Compound, Symmetry, System, expt., Method, Result
NaOsO3, #62, -, "a = 5.383, b = 7.576, c = 5.324 Å (powder, X-ray diffraction at ambient conditions, on the paper's own axes)", optB88-vdW, a 5.406 Å; lattice parameter b 7.593 Å; unit cell dimension c 5.339 Å
Ca4HfPtO8, #10, -3% (010) biaxial strain, -, r2SCAN, a 5.556 Å; lattice parameter b 3.301 Å; unit cell dimension c 9.402 Å; density ρ 6.373 g/cc; mean nearest-neighbor separation 2.122 Å; distance from hafnium to the closest atom in its first coordination shell 2.027 Å
C16 Zr2Ni, -, -, "a = 6.483, c = 5.267 Å (CuAl2 (C16) type, 298 K)", PBE, a 6.505 Å; unit cell dimension c 5.235 Å
Pt3In2, P63/mmc, -, "a = 5.576, c = 13.692 Å (hexagonal Pt3Tl2 type, 300 K, x-ray powder diffraction)", r2SCAN, a 5.616 Å; unit cell dimension c 13.86 Å; density ρ 14.30 g/cc; mean nearest-neighbor separation 2.751 Å; distance from indium to the closest atom in its first coordination shell 2.735 Å; longest In bond length in the first coordination shell 2.895 Å
defect chalcopyrite ZnGa2S4, -, -, "a = 5.274, c = 10.44 Å (defect chalcopyrite, 298 K, structure assignment uncertain)", revPBE, a 5.441 Å; unit cell dimension c 10.605 Å
potassium blue bronze (K3Mo10O30), -, -, -, r2SCAN+D4, a 18.263 Å; lattice parameter b 7.521 Å; unit cell dimension c 9.910 Å; lattice parameter β 118.12 °
CuAl2AsSe2, #119, "Bi atom occupying a Se lattice site, 1 in every 10 substituted", -, r2SCAN, a 3.972 Å; unit cell dimension c 17.15 Å; average distance from the impurity site to the 4 nearest atoms 2.659 Å; atomic volume change ΔΩ/Ω_0 2.357 %
SrHOI, #186, at p = 1.5 GPa, -, r2SCAN, a 4.222 Å; unit cell dimension c 11.34 Å; density ρ 4.393 g/cc; mean nearest-neighbor separation 1.871 Å